Calculated properties

GeP7 [#14] by DFT-r2SCAN -> elastic constant (C44) 15.2 GPa, elastic constant (C55) 16.3 GPa, elastic constant (C66) 13.3 GPa, elastic constant (C15) -1.1 GPa, elastic constant (C25) -0.6 GPa, elastic constant (C35) -1.9 GPa
Cs3UI6 [#84] by r²SCAN+U -> computed band gap 2.2 eV
Ca3Si8P14 [#14], substitutional Se on the P site, site 4e at 0.41 0.1 0.29 by DFT-HSE06 (remark: further charges may be stable) -> transition level above valence band (+1/-1) 1.13 eV, transition level below conduction band (+1/-1) 0.39 eV
LiCa2C3H(1 0 0) slab [#127], terminated by Ca over C by DFT-r2SCAN -> outer atoms move out from slab middle (Ca) 0.20 Å
Cu2MoSe4 [#111], substitutional Nb on the Mo site, in the growth that favours it most by r²SCAN+rVV10 with HSE06 band edges -> formation energy with Fermi level in mid gap 0.54 eV
Ta4Co5As5 [#82], vacant Ta site by r²SCAN with HSE06 band edges -> transition level above valence band (-1/-2) 1.13 eV, transition level below conduction band (-1/-2) 0.76 eV, transition level above valence band (-2/-3) 1.64 eV, transition level below conduction band (-2/-3) 0.24 eV
RbKGeBr4 [#107] by r²SCAN+rVV10 shifted to the HSE06 gap -> refractive index at long wavelengths 2.21, electronic permittivity 4.90, refractive index at 589 nm 2.27, birefringence at long wavelengths 0.401, birefringence at 589 nm 0.385, onset of direct absorption at 1 per μm 1.54 eV
Ga2TeS4 [#87], n-type conduction by HSE06+SOC -> highest power factor over relaxation time (300 K) 18 ×10¹⁰ W/(m K² s), highest power factor over relaxation time (600 K) 39 ×10¹⁰ W/(m K² s), highest power factor over relaxation time (900 K) 49 ×10¹⁰ W/(m K² s)
2H-tin disulfide [#164], at 600 K by r²SCAN+rVV10 -> frequency below which heat is carried (50%) 56 cm-1, frequency below which heat is carried (90%) 139 cm-1
Pt3Bi2 [#72] by DFT-r2SCAN -> plasma frequency 3.70 eV, rms Fermi velocity 5.83 ×10⁵ m/s, resistivity times mean free path 23.6 ×10⁻¹⁶ Ω m², lowest plasma frequency 3.13 eV, highest plasma frequency 4.49 eV, resistivity times mean free path along best axis 18.1 ×10⁻¹⁶ Ω m²
BeZnTe2(0 1 0) slab [#8], 4.1 Å film by DFT-r2SCAN -> computed band gap 3.0 eV
C22H26Cd2N8O18 [#2] by r²SCAN+rVV10 shifted to the HSE06 gap -> refractive index at long wavelengths 1.70, electronic permittivity 2.89, refractive index at 589 nm 1.74, birefringence at long wavelengths 0.304, birefringence at 589 nm 0.337, Abbe number 25
monoclinic Ag2SiS3 (001) covered by trirutile ZnSb2O6 (100) by r²SCAN+rVV10 with HSE06 band edges -> valence offset (film less substrate) -2.53 eV, conduction offset (film less substrate) -2.23 eV
C2H3CuN4S [P21/c], holes by HSE06+SOC (remark: The holes are so heavy that they may hop rather than move in bands, which the calculation assumes) -> Seebeck coefficient at 600 K (doping 1e+18 per cm³) 802 μV/K, Seebeck coefficient at 600 K (doping 1e+19 per cm³) 604 μV/K, Seebeck coefficient at 600 K (doping 1e+20 per cm³) 405 μV/K, Seebeck coefficient at 600 K (doping 1e+21 per cm³) 206 μV/K
aluminum vanadate (AlVO4) [#2] by DFT-r2SCAN -> energy above hull 0.0 meV/atom, cohesive energy 6.13 eV/atom, density 3.33 g/cm³
InAsS3 [#36] by r²SCAN+SOC (remark: The undoped crystal's own electrons and holes change the coefficient by 10 μV/K or more up to 10¹⁸ per cm³ at 900 K, and the second set's often at heavier doping and lower temperature too. Those values hang on the gap, and on giving electrons and holes the same relaxation time. r2SCAN usually makes a gap too narrow. HSE06 gives these bands a gap of 1.48 eV) -> undoped conductivity over relaxation time (600 K) 0.00018 ×10¹⁸ per Ω m s, undoped conductivity over relaxation time (900 K) 0.013 ×10¹⁸ per Ω m s
Ba2CuO3 [#63] by r²SCAN+U with independent particles and r²SCAN+U's gap, at long wavelengths -> long-wave birefringence by independent particles 0.634, long-wave refractive index by independent particles 2.44
PbCl2-type stannous chloride by BEEF-vdW -> lattice constant a 8.381 Å, lattice constant b 4.362 Å, lattice constant c 10.191 Å; vs expt.: a = 7.793, b = 4.43, c = 9.207 Å (diffraction, on the paper's own axes)
amorphous SiO2-Li2O-Na2O (molar ratio 77.3:15.3:7.4) by r²SCAN+rVV10 (remark: a learned potential made the glass) -> Cahill-Pohl minimum thermal conductivity at 300 K 1.1 W/(m K), Cahill-Pohl minimum thermal conductivity at high temperature 1.2 W/(m K), longitudinal speed of sound 5.61 km/s, transverse speed of sound 3.36 km/s
HfFe4P12 [#204] by DFT-r2SCAN -> wavelength (dip in reflectance) 550 nm, reflectance (dip in reflectance) 45 %
Rb2Np(PO4)2 [#147] by r²SCAN+U -> mean Bader basin volume (Rb) 26.8 Å³, mean Bader basin volume (Np) 16.8 Å³, mean Bader basin volume (P) 2.8 Å³, mean Bader basin volume (O) 17.6 Å³
InZrS2 [#166] by r²SCAN+rVV10 -> resistivity times mean free path along worst axis 56.9 ×10⁻¹⁶ Ω m²
Y6BiSe5 [#12] by DFT-HSE06 -> density of states within about 0.4 eV of the Fermi level 0.387 states/eV per atom
Y4IrIn [#216] by DFT-r2SCAN -> density of states within about 0.4 eV of the Fermi level 0.770 states/eV per atom
BiRuO4 [#14] by DFT-r2SCAN -> field gradient Vzz (Bi) -17.3 ×10²¹ V/m², field gradient's asymmetry (Bi) 0.57, quadrupole coupling size (Bi) 176 MHz, highest NQR line (Bi) 28.6 MHz, field gradient Vzz (Ru) 3.99 ×10²¹ V/m², field gradient's asymmetry (Ru) 0.81
monoclinic BaCO3 [P21/m], at 300 K by DFT-r2SCAN -> frequency below which heat is carried in 100 nm grains (50%) 56 cm-1
Cu6ZnO8 [#225] by r²SCAN+DMFT at 600 K, paramagnetic -> largest instantaneous local moment along one axis by DMFT 0.86 μB
a-Mg0.7P0.3O1.45 gate dielectric on 4H-SiC by DFT-r2SCAN (remark: a learned potential made the glass) -> insulator density 2.707 g/cm³, insulator's optical permittivity 2.442
Y7RuI12 [#148], Mössbauer signal from 99Ru nuclei by r²SCAN+rVV10 -> isomer shift against Ru metal (Ru) 0.51 mm/s, quadrupole coupling (Ru) 1.04 mm/s, field gradient Vzz (Ru) 13.4 ×10²¹ V/m², field gradient's asymmetry (Ru) 0.00
monolayer WSSe (S side down) in contact with Au (100) by r²SCAN+rVV10 with HSE06 band edges (remark: this method failed a lab check: a barrier's change between two contacts, against spectra) -> electron barrier 0.678 eV, hole barrier 1.252 eV
Ti2PtSi2(1 0 0) slab [#127], 15.4 Å film by MGGAC -> density of states within about 0.2 eV of the Fermi level 0.626 states/eV per atom
Bi5Fe2O12 [#12] by r²SCAN+U -> hole mass (along b) 1.4 m_e, hole mass (at 25° from the normal to the bc plane) 3.4 m_e, hole mass (at 25° from c) 4.7 m_e